Simulation summary

At the r²SCAN level, Ru19Sm5P12 [P-62m] shows a mean Bader charge (Sm) of 1.61 e, a mean Bader charge (Ru) of -0.16 e and a mean Bader charge (P) of -0.42 e.

At the r²SCAN level, Al4Au2LaSi [P4/nmm] shows a unscreened plasma energy of free electrons of 4.08 eV, a least unscreened plasma energy over polarisations of 3.11 eV, a lowest plasmon of 14.68 eV, a sunlight absorbed by an opaque piece of 45 %, a daylight through a 10 nm film of 24 % and a width of hyperbolic range of 0.00 eV.

At the Boltzmann equation in r2SCAN level, V2LiF7 [C2/c] (remark: without scattering by spins) shows a ratio of the best direction's lattice thermal conductivity to the worst's at 300 K by the Boltzmann equation in r2SCAN of 3.17, a lattice thermal conductivity in its worst direction at 300 K by the Boltzmann equation in r2SCAN of 1.85 W/(m K) and a mean lattice thermal conductivity in r2SCAN at 300 K of 3.84 W/(m K).

According to r2SCAN+rVV10, TaPb15Te24 [P1] has a shear modulus of 9 GPa and a Young's modulus of 25 GPa.

At the r2SCAN+rVV10 level, GdRbTe4 [P4/nbm] shows an electron density of states mass of 2.4 m_e, an effective density of conduction states at 300 K of 9.4e+19 per cm³, a distance to the next conduction band of its spin of 0.00 eV, a hole mass of 0.47 m_e, a hole density of states mass of 1.0 m_e and an effective density of valence states at 300 K of 2.5e+19 per cm³.

At the dielectric-dependent PBE0 level, an a-Hf0.6Si0.4O1.22N0.52 gate dielectric on 4H-SiC (remark: a learned potential made the glass) shows a calculated insulator gap of 5.153 eV.

According to AFQMC on cohesion (against r2SCAN), bismuth copper selenium oxide (BiCuOSe) [P4/nmm] has a correction by AFQMC to the cohesive energy of -0.03 eV per atom.

At the r2SCAN+rVV10 level, Sr2RhN [P4/mmm] shows a mean Bader charge (Sr) of 1.19 e, a mean Bader charge (Rh) of -0.84 e and a mean Bader charge (N) of -1.39 e.

According to r²SCAN, Pt4GaSi3 [Pm] has an electrons per atom (filled shells, Si 3p) of 2.7 and a band centre from the Fermi level (filled shells, Si 3p) of -5.01 eV.

At the r²SCAN level, Be2Ge2As3P [C2] shows an electronic permittivity by r2SCAN of 10.75.

At the HSE06 level, a defect pair of an Al-for-Hf substitution and an Al-for-Hf substitution in hafnium zirconate (HfZrO4) [Pc] (ordered arrangement of the alloy atoms) (remark: the host may rearrange around Al_Hf–Al_Hf(0)) shows a binding energy (positive if they attract) (between neutral defects) of 1.45 eV.

At the r²SCAN level, Cu2LiSe2 [P-3m1] shows a density of 5.55 g/cm³, an energy above competing phases of 11 meV/atom, a cohesive energy of 3.44 eV/atom and a states at Fermi level of 0.65 per eV per atom.

At the PET-OMAD-S (machine-learned potential) level, Rb4BeAsP [R3m] shows a lowest optical phonon at the zone centre (negative if imaginary) of 36.18 cm⁻¹.

According to r²SCAN, Ti2Zr2N3 [C2/m] has a resistivity at 300 K of a square wire 8 nm wide in r2SCAN, with any correction for spin-orbit coupling of 46.9 μΩ cm, a Drude lifetime of the electrons at 300 K in r2SCAN, with any correction for spin-orbit coupling of 9.6 fs, a phonon-limited resistivity at 77 K by Ziman's formula in r2SCAN, with any correction for spin-orbit coupling of 2.87 μΩ cm, a plasma energy in r2SCAN of 3.66 eV, a rise of the phonon-limited resistivity with temperature at 300 K in r2SCAN, with any correction for spin-orbit coupling of 0.453 % per K and a ratio of the highest to the lowest resistivity by direction in r2SCAN, with any correction for spin-orbit coupling of 1.49.

According to r²SCAN, AlPO4 [P21] has an electronic permittivity of 2.10, an ionic permittivity of 1.71, a refractive index of 1.45, a birefringence of 0.003, a reflectance below the gap of 0.033 and an electronic polarisability of 5.88 Å³ per formula unit. Experimentally, AlPO4 (P3221) has an electronic permittivity of 2.32 (in the basal plane, optical value quoted from Weber's handbook). Experimentally, AlPO4 (berlinite) has a refractive index of 1.529 (at 589 nm, single tabulated index).

At the r2SCAN+rVV10 shifted to the HSE06 gap level, C7H5NO3S [P21/c] shows a refractive index at long wavelengths of 1.78, an electronic permittivity of 3.17, a refractive index at 589 nm of 1.83, a birefringence at long wavelengths of 0.288, a birefringence at 589 nm of 0.318 and a Abbe number of 22.

According to r²SCAN, RhNi2W [Pmmn] has a states at the Fermi level per eV per atom of its element (W 5d) of 1.01, a states at the Fermi level per eV per atom of its element (Ni 3d) of 0.74 and a states at the Fermi level per eV per atom of its element (Rh 4d) of 0.70.

At the r²SCAN level, Al6Ni2Y3 [Im-3m] shows a volume of 18.2 Å³/atom.

According to r2SCAN+rVV10, Ta2CSe2 [R-3m] has a mean Bader charge (Ta) of 1.79 e, a mean Bader charge (C) of -2.04 e and a mean Bader charge (Se) of -0.77 e.

At the r2SCAN+rVV10 shifted to the HSE06 gap level, C14H15N5S [P-1] shows a refractive index at 589 nm (at 37° from b) of 1.59, a refractive index at 589 nm (at 39° from a) of 2.08 and a refractive index at 589 nm (at 49° from c) of 3.07.

According to HSE06, CoFeNbSi [F-43m] has a lowest optical phonon at the zone centre (negative if imaginary) of 217.7 cm⁻¹.

At the r2SCAN+U and HSE06 level, In2CoGeO6 [R3] shows an electronic permittivity of 4.15, an ionic permittivity of 8.64, a refractive index of 2.04, a birefringence of 0.061, a reflectance below the gap of 0.117 and an electronic polarisability of 13.6 Å³ per formula unit.

At the HSE06 level, InAl5P6 [C222] shows a volume of 21.3 Å³/atom.

According to r2SCAN+D3(BJ), nickel diselenide (NiSe2) [P-3m1] has a volume of 17.9 Å³/atom. Experiment gives NiSe2 (Pa-3) a volume of 17.65 Å³/atom (diffraction).